Simulation summary

We ran r2SCAN+rVV10 on Os2NBr8 (C2/m) and found that its CBM effective mass is 3.70 m_e. We ran r2SCAN on CuZn2SeO6 (C2/c, #15) and found that its second-order elastic constant C44 is 67.0 GPa, its second-order elastic constant C55 is 41.0 GPa, its second-order elastic constant C66 is 24.5 GPa, its second-order elastic constant C15 is 2.5 GPa, its second-order elastic constant C25 is 20.5 GPa and its second-order elastic constant C35 is -13.7 GPa. We ran rMS-RPBEl on ZrAu6Al (P4/mmm, #123) and found that its heat of formation is -0.32 eV per atom. When HgIn4P4S (R3m, #160) is calculated with derived from AMSET without the carriers' screening of phonons (r2SCAN's bands fitted to HSE06's, with spin-orbit coupling), and from the phonons' Boltzmann equation (r2SCAN), the p-type zT_max at 900 K with κ_lat extrapolated from 300 K is 0.795. We ran r2SCAN on Eu6NpO12 (R-3, #148) and found that its electron DOS effective mass is 7.5 m_e, its effective density of states in the conduction band at room temperature is 5.1e+20 cm^-3, its ΔE to next CB (same spin) is 0.00 eV, its E_CBM(opposite spin) − E_CBM is 1.62 eV, its effective mass of a hole (m*h) is 7.4 m_e and its density-of-states mass md* for holes is 9.3 m_e. When foordite (tin niobate) (uniaxial [100] strain of -1.2%) is calculated with PBEsol, the hole effective mass (harmonic mean over directions) is 0.841 m_e, the strain energy per atom is 0.903 meV/atom and the tension-positive uniaxial stress is -1.583 GPa. When La2Pt4Ga3As (P-4m2, #115) is calculated with r2SCAN, the occupation n_5d per La atom is 2.0, the centre of gravity of the occupied La 5d states with respect to the Fermi energy is -2.96 eV, the occupation n_4f per La atom is 0.2, the centre of gravity of the occupied La 4f states with respect to the Fermi energy is -2.16 eV, the occupation n_5d per Pt atom is 8.9 and the centre of gravity of the occupied Pt 5d states with respect to the Fermi energy is -3.70 eV. We ran HSE06 on a C atom occupying a N lattice site in Ge2ON2 (Cmc21, #36) (remark: further charges may be stable) and found that its ε(1−/0) − Ev is 2.53 eV and its Ec − ε(1−/0) is 1.90 eV. When NaScCrCl6 (C2/c, #15) is calculated with r2SCAN+U+rVV10, the width of the fully spin-polarized energy window below the VBM is 2.29 eV and the CBM offset between the two spin channels is 0.46 eV. We ran r2SCAN on Sr3RhO6 (C2/m, #12) and found that its second-order elastic constant C11 is 188 GPa, its second-order elastic constant C12 is 50.8 GPa, its second-order elastic constant C13 is 85.4 GPa, its second-order elastic constant C22 is 164 GPa, its second-order elastic constant C23 is 95.8 GPa and its second-order elastic constant C33 is 170 GPa. We ran r2SCAN on Ti10AlSb5 (I422) and found that its principal component of the electric field gradient at the aluminum site is 2.80 ×10²¹ V/m², its η of the EFG at Al is 0.00, its absolute value of the nuclear quadrupole coupling constant of aluminum is 9.92 MHz and its Al NQR frequency ν_NQR (highest line) is 2.98 MHz. We ran r2SCAN+rVV10 on Cs2Bi2MnS5 (Pnma, #62) and found that its shear modulus of elasticity is 17.7 GPa, its Young's modulus of elasticity is 45.2 GPa, its Poisson ratio is 0.27, its volumetric mass density is 5.01 g/cm^3, its bulk modulus (K) is 33.1 GPa and its universal anisotropic index is 0.18. When a vacancy on the Al sublattice in ordered Ga0.5Al1.5O3 (R-3, #148) (direct coordinates 0 0 0.43, Wyckoff symbol 6c) is calculated with r2SCAN with HSE06 band edges, the ZPL of the conduction-band-to-defect transition (initial charge state -2) is 3.63 eV, the Franck–Condon shift for electron capture at charge -2 is 1.42 eV, the average phonon energy ⟨ħω⟩ for electron trapping at a defect of charge -2 is 75 meV, the lower-bound estimate of the Huang–Rhys parameter S for electron trapping in charge state -2 is 19.0, the classical activation energy for non-radiative electron capture by a centre of charge -2 is 0.86 eV and the vertical emission energy for radiative electron capture by the -2 state is 2.21 eV. We ran r2SCAN on caesium metaperiodate (CsIO4) (Pnma, #62) and found that its rms displacement u_rms of Cs along [100] at T = 298 K is 0.190 angstrom, its b-axis RMS displacement of Cs at 298 K is 0.178 angstrom, its square root of the c-axis mean-square displacement (MSD) of Cs at 298 K is 0.165 angstrom, its rms displacement u_rms of I along [100] at T = 298 K is 0.155 angstrom, its b-axis RMS displacement of I at 298 K is 0.172 angstrom and its square root of the c-axis mean-square displacement (MSD) of I at 298 K is 0.151 angstrom. We ran r2SCAN+rVV10 on NpH3CPO5 (P-1, #2) and found that its H–C nearest-neighbor distance is 1.09 angstrom, its P–O nearest-neighbor distance is 1.52 angstrom and its Np–O nearest-neighbor distance is 1.74 angstrom. We ran HSE06 on barium indium oxide (Ba2In2O5) (C2/c, #15) and found that its computed band-gap energy is 2.07 eV. As measured, Ba2In2O5 (Ima2) has an optical gap of 2.94 eV (at an unstated temperature, by diffuse reflectance spectroscopy, on a polycrystal). We ran r2SCAN+rVV10 on P42/mnm IrO2(100) on P2/c Lu2WO6(001) (remark: this method failed a lab check: work of separation) and found that its work of separation per unit area is 2.46 J m⁻². When LaY2ScP4 (Imma, #74) (Imma site ordering, fraction of unlike pairs = 62%) is calculated with r2SCAN, the volumetric mass density is 4.328 g/cm^3, the average nearest-neighbour interatomic distance is 2.828 angstrom, the unit cell dimension a is 8.078 angstrom, the lattice constant b is 11.41 angstrom and the unit-cell parameter c is 8.082 angstrom. We ran r2SCAN on TaPd24Cu2Zn10Al11 (P-3m1) and found that its heat of formation is -0.68 eV per atom. We ran r2SCAN shifted to the HSE06 gap on AmSb5O12 (R-3m, #166) and found that its direct optical absorption onset E_onset at 1 μm⁻¹ is 3.39 eV, its computed absorption edge offset above Eg is 0.06 eV, its direct optical absorption onset E_onset at 10 μm⁻¹ is 6.82 eV, its optical absorption coefficient for vertical transitions at a wavelength of 589 nm is 0.00 per μm and its photovoltaic efficiency limit of a 0.5 μm film from direct optical transitions is 0.6 %. We ran r2SCAN on Ba5InGe2 (I4/mcm, #140) and found that its occupation n_4s per Ge atom is 1.7, its centre of gravity of the occupied Ge 4s states with respect to the Fermi energy is -7.51 eV, its occupation n_4p per Ge atom is 4.0 and its centre of gravity of the occupied Ge 4p states with respect to the Fermi energy is -1.33 eV. We ran r2SCAN+rVV10 on C14H10F2N2O2 (P21/c, #14) and found that its occupation n_2p per N atom is 3.6, its barycentre of the filled part of the N 2p band referenced to the valence band edge Ev is -6.42 eV, its occupation n_2p per F atom is 5.3 and its barycentre of the filled part of the F 2p band referenced to the valence band edge Ev is -6.16 eV. When Hf2GaN (P63/mmc, #194) (uniaxial [1-100] strain of +1.5%) is calculated with PET-OMat-S (machine-learned potential), the lowest q = 0 optical phonon frequency ν_opt (minus sign if imaginary) is 54.84 cm-1. We ran r2SCAN+rVV10 on C9H12LiNO3 (P-1) and found that its electron effective mass me* at 18° from the (001) normal is 1.9 m_e, its electron m* at 13° relative to the a axis is 3.6 m_e and its electron effective mass at 16° from the b axis is 14 m_e. When CdZn6Se7 (R3m, #160) (under biaxial strain of -0.75% in the (0001) plane) is calculated with PBEsol, the CBM effective mass is 0.09 m_e. We ran r2SCAN on Sr2Rh3Sn (R-3m, #166) and found that its L* is 81, its color coordinate a* is -1, its b* value is 7 and its chroma in the CIE L*a*b* colour space is 7. We ran r2SCAN+U on BaV4O9 (P2/c) and found that its CBM effective mass is 42.00 m_e. We ran PBEsol+U on Sr3Fe3Si2NbO14 (P321, #150) (magnetic moments in a 120° arrangement) and found that its net spin moment is 0.00 Bohr magnetons per atom. We ran r2SCAN on Na3VO2S2 (Pbca, #61) and found that its energy above the hull (EAH) is 0.0 meV/atom, its cohesive energy is 4.28 eV per atom and its volumetric mass density is 2.38 g/cm^3. When ZnSc4Se2S (P2/m) is calculated with r2SCAN, the principal component of the electric field gradient at the zinc site is 4.76 ×10²¹ V/m², the η of the EFG at Zn is 0.29, the absolute value of the nuclear quadrupole coupling constant of zinc is 14.0 MHz, the Zn NQR frequency ν_NQR (highest line) is 4.15 MHz, the principal component of the electric field gradient at the sulfur site is 0.74 ×10²¹ V/m² and the η of the EFG at S is 0.61. We ran r2SCAN on the (0 1 1) surface of trizinc diarsenate (Zn3(AsO4)2) (P21/c, #14) (top layer O (out of AsO), then Zn, O, As (out of AsO) and O) and found that its energy of occupied surface states above the valence band maximum is 0.36 eV and its tensile surface stress τ averaged over in-plane directions is 0.9 N/m. When Mo2RhAl (P4/mmm) is calculated with r2SCAN, the V/N is 14.8 Å^3/atom.